Calculated properties

Rb3HgNp3S8 (space group C2/m) was studied in r²SCAN+rVV10, where its calculated E_g equals 0.00 eV.
Within DFT-HSE06, a random alloy of ZnGe0.75Si0.25As2 (space group I-42d) is found to have a calculated E_g of 1.26 eV.
Within DFT-HSE06, orthorhombic K₂AsTe₂ (space group Pnma, no. 62) is found to have a calculated E_g of 1.68 eV.
hexagonal InAgMg (space group P6̄m2, no. 187) was studied in DFT-r2SCAN, where its calculated E_g equals 0.00 eV.
MnRe2O8 (space group P-3m1) (+1% biaxial strain in the (0001) plane) was studied in DFT-HSE06 (remark: not the ground state), where its calculated E_g equals 3.54 eV.
BaCaF2 (space group C2/m) was studied in DFT-PBEsol, where its calculated E_g equals 0.00 eV.
Within DFT-HSE06, triclinic Li₂NaSbCl₈ (space group P1̄, no. 2) is found to have a calculated E_g of 2.41 eV.
Within rVV10, monoclinic VMnCl₄I₂ (space group C2/m, no. 12) is found to have a calculated E_g of 0.00 eV.
monoclinic KGeICl₂ (space group P2₁/m, no. 11) was studied in DFT-HSE06, where its calculated E_g equals 2.81 eV.
Experimentally, PbI2 (R-3m) has a band gap of 2.98 eV (film, 1 layer, scanning tunnelling spectroscopy). Within DFT-HSE06, a 2D sheet of 14H polytype of lead iodide (2 layers) is found to have a calculated E_g of 3.18 eV.
Within DFT-HSE06, eitelite Na₂MgC₂O₆ is found to have a calculated E_g of 6.58 eV.
Experimentally, unstrained PbO (tetragonal, P4/nmm) has a band gap of 1.9 eV (indirect). alpha-lead(II) oxide (-2% uniaxial strain along [110]) was studied in rVV10, where its calculated E_g equals 1.12 eV.
Ca2AlO3F (space group P4/nmm) was studied in DFT-HSE06, where its calculated E_g equals 5.43 eV.
Within HISS, orthorhombic Pt₃FeB₂ (space group Fmm2, no. 42) is found to have a calculated E_g of 0.00 eV.
Within CAM-B3LYP, Ag2ZnSnS4 (space group I-42m) is found to have a calculated E_g of 4.08 eV.
Sr3Ca2YAlSn5O18 (space group P3) was studied in DFT-HSE06, where its calculated E_g equals 4.39 eV.